DFT results

When ScPdAuIn in F-43m is calculated with r²SCAN, the energy above hull (E_hull) is 33 meV atom⁻¹, the atomisation energy per atom is 4.26 eV/atom, the D(EF) is 0.48 per eV per atom, the band value of the electronic specific heat coefficient is 4.52 mJ/(mol K²), the density is 10.54 g/cm3 and the formation enthalpy with spin-orbit coupling is -0.784 eV/atom.

When Ba2CaIn2Bi4 in C2/m is calculated with r2SCAN+rVV10, the energy above hull (E_hull) is 0.0 meV atom⁻¹, the atomisation energy per atom is 3.25 eV/atom, the D(EF) is 0.20 per eV per atom, the band value of the electronic specific heat coefficient is 4.32 mJ/(mol K²), the density is 7.33 g/cm3 and the formation enthalpy with spin-orbit coupling is -0.778 eV/atom.

We ran r²SCAN on Ni15ZnSn4 in P4/mmm and found that its energy above hull (E_hull) is 14 meV atom⁻¹, its atomisation energy per atom is 4.33 eV/atom, its D(EF) is 0.62 per eV per atom, its band value of the electronic specific heat coefficient is 29.0 mJ/(mol K²), its density is 9.63 g/cm3 and its formation enthalpy with spin-orbit coupling is -0.119 eV/atom.

We ran r²SCAN on Ca2Ni4InSb3 in P-4m2 and found that its energy above hull (E_hull) is 31 meV atom⁻¹, its atomisation energy per atom is 3.81 eV/atom, its D(EF) is 0.55 per eV per atom, its band value of the electronic specific heat coefficient is 12.9 mJ/(mol K²), its density is 6.78 g/cm3 and its formation enthalpy with spin-orbit coupling is -0.525 eV/atom.

When CaPd6Bi in P4/mmm is calculated with r²SCAN, the energy above hull (E_hull) is 16 meV atom⁻¹, the atomisation energy per atom is 4.02 eV/atom, the D(EF) is 0.25 per eV per atom, the band value of the electronic specific heat coefficient is 4.72 mJ/(mol K²), the density is 10.8 g/cm3 and the formation enthalpy with spin-orbit coupling is -0.367 eV/atom.

We ran r²SCAN on Zn2Ge in Fm-3m and found that its energy above hull (E_hull) is 77 meV atom⁻¹, its atomisation energy per atom is 2.20 eV/atom, its D(EF) is 0.17 per eV per atom, its band value of the electronic specific heat coefficient is 1.23 mJ/(mol K²) and its density is 6.37 g/cm3.

We ran r²SCAN on diiron silicide (Fe2Si) in Pnma and found that its energy above hull (E_hull) is 52 meV atom⁻¹, its atomisation energy per atom is 4.85 eV/atom, its D(EF) is 0.50 per eV per atom, its band value of the electronic specific heat coefficient is 3.51 mJ/(mol K²) and its density is 6.78 g/cm3. As measured, Fe2Si (phase not stated) has a density of 7 g/cm³.

We ran r²SCAN on MnPd4Au2 in P1 and found that its energy above hull (E_hull) is 17 meV atom⁻¹, its atomisation energy per atom is 4.04 eV/atom, its D(EF) is 0.36 per eV per atom, its band value of the electronic specific heat coefficient is 5.95 mJ/(mol K²), its density is 13.26 g/cm3 and its formation enthalpy with spin-orbit coupling is -0.265 eV/atom.

We ran r²SCAN on Pt6Cu5Au in Immm and found that its energy above hull (E_hull) is 52 meV atom⁻¹, its atomisation energy per atom is 4.86 eV/atom, its D(EF) is 0.82 per eV per atom, its band value of the electronic specific heat coefficient is 23.2 mJ/(mol K²), its density is 16.68 g/cm3 and its formation enthalpy with spin-orbit coupling is -0.103 eV/atom.

When Rh3Sb2As2 in P21/c is calculated with r²SCAN, the energy above hull (E_hull) is 98 meV atom⁻¹, the atomisation energy per atom is 4.33 eV/atom, the D(EF) is 0.54 per eV per atom, the band value of the electronic specific heat coefficient is 8.96 mJ/(mol K²), the density is 8.67 g/cm3 and the formation enthalpy with spin-orbit coupling is -0.446 eV/atom.

We ran r²SCAN on YbPdGe in Imm2 and found that its energy above hull (E_hull) is 8 meV atom⁻¹, its atomisation energy per atom is 4.26 eV/atom, its D(EF) is 1.23 per eV per atom, its band value of the electronic specific heat coefficient is 8.67 mJ/(mol K²), its density is 10.12 g/cm3 and its formation enthalpy with spin-orbit coupling is -0.943 eV/atom. In the lab, it shows a Sommerfeld coefficient of 150 mJ/(mol K²) (in the ferromagnetic state).

When Nb4CN in C2/m is calculated with r²SCAN, the energy above hull (E_hull) is 53 meV atom⁻¹, the atomisation energy per atom is 7.12 eV/atom, the D(EF) is 0.44 per eV per atom, the band value of the electronic specific heat coefficient is 6.18 mJ/(mol K²) and the density is 7.92 g/cm3.

We ran r2SCAN+rVV10 on Sc4ZrSb5 in Immm and found that its energy above hull (E_hull) is 12 meV atom⁻¹, its atomisation energy per atom is 4.74 eV/atom, its D(EF) is 0.25 per eV per atom, its band value of the electronic specific heat coefficient is 6.0 mJ/(mol K²), its density is 5.85 g/cm3 and its formation enthalpy with spin-orbit coupling is -1.060 eV/atom.

When LiFe6Ge5 in R-3m is calculated with r²SCAN, the energy above hull (E_hull) is 0.0 meV atom⁻¹, the atomisation energy per atom is 4.18 eV/atom, the D(EF) is 0.41 per eV per atom, the band value of the electronic specific heat coefficient is 11.5 mJ/(mol K²) and the density is 7.28 g/cm3. Experiment gives LiFe6Ge5 (monoclinic, C2/m) a density of 7.16 g/cm³ (directly measured, not X-ray density).

When Tb6Br7 in C2/m is calculated with r2SCAN+rVV10, the energy above hull (E_hull) is 58 meV atom⁻¹, the D(EF) is 0.29 per eV per atom, the band value of the electronic specific heat coefficient is 9.0 mJ/(mol K²), the density is 6.55 g/cm3 and the total moment (4f moments not included) is 0.00 μB per formula unit.

When CaPdCuZn in R3m is calculated with r²SCAN, the energy above hull (E_hull) is 76 meV atom⁻¹, the atomisation energy per atom is 3.30 eV/atom, the D(EF) is 0.39 per eV per atom, the band value of the electronic specific heat coefficient is 3.72 mJ/(mol K²) and the density is 5.87 g/cm3.

When Ag3Au4In2 in C2/m is calculated with r²SCAN, the energy above hull (E_hull) is 30 meV atom⁻¹, the atomisation energy per atom is 3.15 eV/atom, the D(EF) is 0.29 per eV per atom, the band value of the electronic specific heat coefficient is 6.21 mJ/(mol K²), the density is 13.56 g/cm3 and the formation enthalpy with spin-orbit coupling is -0.133 eV/atom.

When YSc3Pt2 in Pmc21 is calculated with r²SCAN, the energy above hull (E_hull) is 9 meV atom⁻¹, the atomisation energy per atom is 5.64 eV/atom, the D(EF) is 0.92 per eV per atom, the band value of the electronic specific heat coefficient is 13.08 mJ/(mol K²), the density is 7.92 g/cm3 and the formation enthalpy with spin-orbit coupling is -1.043 eV/atom.

We ran r2SCAN+rVV10 on Sc5HfSb6 in C2/m and found that its energy above hull (E_hull) is 11 meV atom⁻¹, its atomisation energy per atom is 4.75 eV/atom, its D(EF) is 0.24 per eV per atom, its band value of the electronic specific heat coefficient is 6.7 mJ/(mol K²), its density is 6.31 g/cm3 and its formation enthalpy with spin-orbit coupling is -1.040 eV/atom.

When CaLaN4 in C2 is calculated with r²SCAN, the energy above hull (E_hull) is 28 meV atom⁻¹, the atomisation energy per atom is 5.01 eV/atom, the D(EF) is 0.47 per eV per atom, the band value of the electronic specific heat coefficient is 6.60 mJ/(mol K²) and the density is 4.67 g/cm3.

When V2Ru2Ga in Cmcm is calculated with r²SCAN, the energy above hull (E_hull) is 79 meV atom⁻¹, the atomisation energy per atom is 5.36 eV/atom, the D(EF) is 0.37 per eV per atom, the band value of the electronic specific heat coefficient is 4.40 mJ/(mol K²) and the density is 9.27 g/cm3.

When RaMnAm2S5 in I4/mcm is calculated with r²SCAN, the energy above hull (E_hull) is 24 meV atom⁻¹, the atomisation energy per atom is 4.55 eV/atom, the D(EF) is 0.81 per eV per atom, the band value of the electronic specific heat coefficient is 17.10 mJ/(mol K²), the density is 7.17 g/cm3 and the formation enthalpy with spin-orbit coupling is -1.904 eV/atom.

When Ta2NiTe6 in C2/m is calculated with r2SCAN+rVV10, the energy above hull (E_hull) is 57 meV atom⁻¹, the atomisation energy per atom is 4.39 eV/atom, the D(EF) is 0.28 per eV per atom, the band value of the electronic specific heat coefficient is 6.03 mJ/(mol K²), the density is 8.07 g/cm3 and the formation enthalpy with spin-orbit coupling is -0.314 eV/atom.

We ran r²SCAN on ordered Hf2Ge0.5Si0.5 in P4/mcc and found that its energy above hull (E_hull) is 0.0 meV atom⁻¹, its atomisation energy per atom is 6.42 eV/atom, its D(EF) is 0.38 per eV per atom, its band value of the electronic specific heat coefficient is 2.67 mJ/(mol K²), its density is 11.95 g/cm3 and its formation enthalpy with spin-orbit coupling is -0.756 eV/atom.